Simulation summary

CoPtNi4 (space group Pm, No. 6) was studied in PBEsol+DMFT, where its Sommerfeld constant equals 116.40 mJ/(mol K²).
Mg4V2O9 (space group P-3c1, No. 165) was studied in r2SCAN, quasi-harmonic to first order, at constant pressure, with the electrons' part, if any, where its C_P (r²SCAN, T = 300 K) equals 278 J/(mol K).
CsCl-type MgY was studied in PBEsol, where its mean coefficient of linear thermal expansion at T = 300 K equals 14.06 ×10⁻⁶ K⁻¹, its overall Grueneisen parameter (T = 300 K) equals 1.193, its C_P(T = 300 K) equals 49.78 J/(mol K) and its entropy at 298.15 K equals 73.64 J/(mol K).
Within r2SCAN+rVV10, CaHPO3·H2O (space group P21/c, No. 14) is found to have a heat capacity at 50 K and constant volume of 18.9 J/(mol K), a heat capacity at 100 K and constant volume of 54.0 J/(mol K), a heat capacity at 200 K and constant volume of 97.2 J/(mol K), a heat capacity at 298 K and constant volume of 124.2 J/(mol K), a heat capacity at 600 K and constant volume of 168.3 J/(mol K) and a heat capacity at 1000 K and constant volume of 191.7 J/(mol K).
Hf2Co5B4 (space group Fmmm, No. 69) was studied in r2SCAN, where its energy above the convex hull equals 111 meV atom⁻¹, its cohesive energy E_c equals 6.03 eV per atom, its D(E_F) equals 0.45 per eV per atom, its γ_band equals 11.8 mJ/(mol K²), its ρ equals 10.2 g/cm3 and its SOC-corrected formation energy equals -0.473 eV per atom.
Mg4Nb2O9 (space group P-3c1, No. 165) was studied in a learned potential, harmonic, on a structure that the potential relaxed and DFT didn't, where its edge ratio ν_high/ν_low of the lowest-lying vibrational band gap predicted by an ML potential (1 for a gapless spectrum) equals 1, its MLIP zero-point energy E_ZPE equals 74.1 meV atom⁻¹ and its vibrational contribution to the entropy at T = 298 K (ML potential) equals 234 J/(mol K).
Within PBEsol+DMFT, a free-standing 2D crystal of Ni5GeS2 (space group I4/mmm, No. 139) (1-layer-thick film) is found to have a Sommerfeld constant of 17.680 mJ/(mol K²).
CoPt2Ni3 (space group P3m1, No. 156) was studied in PBEsol+DMFT, where its Sommerfeld constant equals 101.70 mJ/(mol K²).
As measured, RuAl2 (Fddd) has a heat capacity of 62.01 J/(mol K) (orthorhombic TiSi2 type, ceramic, 300 K, laser flash). C54 RuAl2 was studied in PBEsol, where its lowest optical phonon frequency at Γ (imaginary shown as negative) equals 133.1 cm⁻¹, its mean coefficient of linear thermal expansion at T = 300 K equals 8.051 ×10⁻⁶ K⁻¹, its overall Grueneisen parameter (T = 300 K) equals 1.670, its C_P(T = 300 K) equals 65.04 J/(mol K) and its entropy at 298.15 K equals 65.34 J/(mol K).
Within r2SCAN, Ho2Al3Si2 (space group C2/m, No. 12) is found to have an energy above the convex hull of 0.0 meV atom⁻¹, a D(E_F) of 0.27 per eV per atom, a γ_band of 4.41 mJ/(mol K²) and a ρ of 5.93 g/cm3.
Within r2SCAN, Pd8Zn2S (space group Immm, No. 71) is found to have an energy above the convex hull of 51 meV atom⁻¹, a cohesive energy E_c of 3.83 eV per atom, a D(E_F) of 0.37 per eV per atom, a γ_band of 9.7 mJ/(mol K²) and a ρ of 10.31 g/cm3.
YCoF5 (space group C2/c, No. 15) was studied in r2SCAN+U, where its heat capacity at 50 K and constant volume equals 32.9 J/(mol K), its heat capacity at 100 K and constant volume equals 79.8 J/(mol K), its heat capacity at 200 K and constant volume equals 130.2 J/(mol K), its heat capacity at 298 K and constant volume equals 150.5 J/(mol K), its heat capacity at 600 K and constant volume equals 168.0 J/(mol K) and its heat capacity at 1000 K and constant volume equals 172.2 J/(mol K).
La2Ir3Sn (space group R-3m, No. 166) was studied in r2SCAN, where its energy above the convex hull equals 110 meV atom⁻¹, its cohesive energy E_c equals 6.14 eV per atom, its D(E_F) equals 0.68 per eV per atom, its γ_band equals 9.54 mJ/(mol K²), its ρ equals 13.16 g/cm3 and its SOC-corrected formation energy equals -0.709 eV per atom.
Within r2SCAN, Sr3Mg4Ga4 (space group Immm) is found to have an energy above the convex hull of 59 meV atom⁻¹, a cohesive energy E_c of 2.47 eV per atom, a D(E_F) of 0.48 per eV per atom, a γ_band of 12.5 mJ/(mol K²) and a ρ of 3.64 g/cm3.
Ca16Mg12Ga (space group Cm) was studied in r2SCAN, where its energy above the convex hull equals 70 meV atom⁻¹, its cohesive energy E_c equals 2.01 eV per atom, its D(E_F) equals 0.78 per eV per atom, its γ_band equals 53.1 mJ/(mol K²) and its ρ equals 1.78 g/cm3.
Within r2SCAN+U, Tl2Nb6VCl18 (space group R-3, No. 148) is found to have a vib. entropy (50 K) of 122 J/(mol K), a vib. entropy (100 K) of 313 J/(mol K), a vib. entropy (200 K) of 648 J/(mol K), a vib. entropy (298 K) of 886 J/(mol K), a vib. entropy (600 K) of 1336 J/(mol K) and a vib. entropy (1000 K) of 1677 J/(mol K).
Within PBEsol+DMFT at 600 K with a fixed double counting, Zr3Co3Ge2P (space group P-62m, No. 189) (double counting: fixed, bands: pbesol, kelvin: 600) is found to have a magnetic-ion character at the poorer band edge in DMFT, set to 0 if gapless or if a wide band determines the gap of 0.00 % and an electronic heat capacity coefficient by DMFT of 42.3 mJ/(mol K²).
Within PBEsol+DMFT, Co2C (space group Pnnm, No. 58) is found to have a Sommerfeld constant of 9.612 mJ/(mol K²).
YMn2Cu (space group R3m, No. 160) (at the lattice parameters of YMn2Zn) was studied in PBEsol+DMFT, where its Sommerfeld constant equals 3.436 mJ/(mol K²).
UPdSi (space group Pnma, No. 62) was studied in r2SCAN, where its energy above the convex hull equals 0.0 meV atom⁻¹, its cohesive energy E_c equals 5.39 eV per atom, its D(E_F) equals 0.75 per eV per atom, its γ_band equals 5.31 mJ/(mol K²), its ρ equals 10.74 g/cm3 and its SOC-corrected formation energy equals -0.648 eV per atom.
Within PET-MAD, harmonic, on a structure that the potential relaxed and DFT didn't, Cu2ZnGe2 (space group P3m1) is found to have an edge ratio ν_high/ν_low of the lowest-lying vibrational band gap predicted by an ML potential (1 for a gapless spectrum) of 1, a MLIP zero-point energy E_ZPE of 30.7 meV atom⁻¹ and a vibrational contribution to the entropy at T = 298 K (ML potential) of 172.5 J/(mol K).
Within r2SCAN, Y3Ag2In (space group P4/mmm, No. 123) is found to have an energy above the convex hull of 11 meV atom⁻¹, a cohesive energy E_c of 3.84 eV per atom, a D(E_F) of 0.70 per eV per atom, a γ_band of 9.84 mJ/(mol K²) and a ρ of 6.68 g/cm3.
Within r2SCAN+U, AgCu2PdF8 (space group C2/m, No. 12) is found to have an energy above the convex hull of 50 meV atom⁻¹, a D(E_F) of 0.24 per eV per atom, a γ_band of 6.8 mJ/(mol K²) and a ρ of 5.28 g/cm3.
When HfC (Fm-3m) is measured, the heat capacity is 34.4 J/(mol K) (298.15 K). rock salt HfC (space group Fm-3m, No. 225) was studied in r2SCAN, harmonic, at constant volume, where its harmonic heat capacity at 298 K by r2SCAN equals 37.6 J/(mol K).